Calculated properties

In experiments on Cu3SbSe4 (I-42m), the formation enthalpy is -178 kJ/mol (at 298 K, by electromotive force measurements). famatinite-type Cu3SbSe4 was studied in hybrid DFT (HSE06), where its ΔH_f equals -0.28 eV atom⁻¹.
Within DFT (r2SCAN), Ca2EuPd4As4 (Pmmm, no. 47) is found to have a ΔH_f of -0.99 eV atom⁻¹.
LiLaI2 (R-3m, no. 166) was studied in r²SCAN+rVV10, where its ΔH_f equals -1.28 eV atom⁻¹.
TlBiO2 (I-4m2, no. 119) was studied in DFT (PBEsol), where its ΔH_f equals -0.92 eV atom⁻¹.
Measurements on Na2ZnO2 (phase not stated) find a formation enthalpy of -188 kcal/mol (298 K). Within DFT (r2SCAN), Na2ZnO2 (P2_1/c, no. 14) is found to have a ΔH_f of -1.52 eV atom⁻¹.
Mo3CS3 (P6_3/m, no. 176) was studied in DFT (PBE), where its ΔH_f equals -0.48 eV atom⁻¹.
Ta2NbCN2 (P3m1, no. 156) was studied in DFT (r2SCAN), where its ΔH_f equals -1.01 eV atom⁻¹.
K2Cu2ZrTe4 (P4_2/nnm, no. 134) was studied in DFT (r2SCAN), where its ΔH_f equals -0.87 eV atom⁻¹.
NaLiV2O6 (C2/c, no. 15) was studied in r²SCAN+rVV10, where its ΔH_f equals -2.54 eV atom⁻¹.
Within r²SCAN+rVV10, Zn2GaAsTe2 (Pmn21) is found to have a ΔH_f of -0.47 eV atom⁻¹.
Within hybrid DFT (HSE06), K3Cu3MnF12 (C2/c, no. 15) is found to have a ΔH_f of -2.40 eV atom⁻¹.
KHfF5 (C222_1, no. 20) was studied in r²SCAN+rVV10, where its ΔH_f equals -3.83 eV atom⁻¹.
CsAlSiO4 (F-43m, no. 216) was studied in DFT (r2SCAN), where its ΔH_f equals -2.99 eV atom⁻¹.
Within r²SCAN+U, Mn2ScWO6 (P1, no. 1) is found to have a ΔH_f of -2.53 eV atom⁻¹.
CrNiRh (P2/m, no. 10) was studied in DFT (r2SCAN), where its ΔH_f equals -0.03 eV atom⁻¹.
Within DFT (r2SCAN), K2TlBrF4 (P4/mmm, no. 123) is found to have a ΔH_f of -2.28 eV atom⁻¹.
BaRe2B6 (Immm, no. 71) was studied in DFT (r2SCAN), where its ΔH_f equals -0.21 eV atom⁻¹.
TiMoC (I41md) was studied in revPBE (remark: doubtful: it includes the strain energy of another functional's geometry), where its ΔH_f equals -0.42 eV atom⁻¹.
Within DFT (r2SCAN), Rh2ZnIn (Fm-3m, no. 225) is found to have a ΔH_f of -0.51 eV atom⁻¹.
Within r²SCAN+D4, I6BrCl (P-1, no. 2) is found to have a ΔH_f of -0.05 eV atom⁻¹.
Measurements on Bi2Se3 (R-3m) find a formation enthalpy of -139.95 kJ/mol. Within r²SCAN+rVV10, Bi2Se3 (Imm2) is found to have a ΔH_f of -0.36 eV atom⁻¹.
Within DFT (PBE), PdB (P6_3/mmc, no. 194) is found to have a ΔH_f of -0.05 eV atom⁻¹.
SrMg2N2 (P-3m1, no. 164) was studied in r²SCAN+rVV10, where its ΔH_f equals -0.93 eV atom⁻¹.
GeSiO4 (C2221) was studied in DFT (r2SCAN) (remark: doubtful: it includes the strain energy of another functional's geometry), where its ΔH_f equals -2.40 eV atom⁻¹.
Within DFT (r2SCAN), Ir2Pt (P-3m1, no. 164) is found to have a ΔH_f of 0.02 eV atom⁻¹.
Na2LiGa3I12 (I-4, no. 82) was studied in r²SCAN+rVV10, where its ΔH_f equals -0.83 eV atom⁻¹.
Within DFT (r2SCAN), La2C2Cl (C2/m, no. 12) is found to have a ΔH_f of -1.14 eV atom⁻¹.
Within r²SCAN+rVV10, CsHfF5 (P4/m, no. 83) is found to have a ΔH_f of -3.82 eV atom⁻¹.
Within PET-MAD-S 1.6 (machine-learned potential), InBPSb (R3m) is found to have a ΔH_f of 0.01 eV atom⁻¹.
In the lab, K2Si4O9 (β) shows a formation enthalpy of -4330.4 kJ/mol, or -2.9921 eV/atom (298 K). K2Si4O9 (P-3, no. 147) was studied in DFT (r2SCAN), where its ΔH_f equals -2.84 eV atom⁻¹.
LaNi4F12 (Im-3) was studied in DFT (r2SCAN), where its ΔH_f equals -2.66 eV atom⁻¹.
Within r²SCAN+rVV10, NaTl2Ag3S3 (P6_3/mmc, no. 194) is found to have a ΔH_f of -0.41 eV atom⁻¹.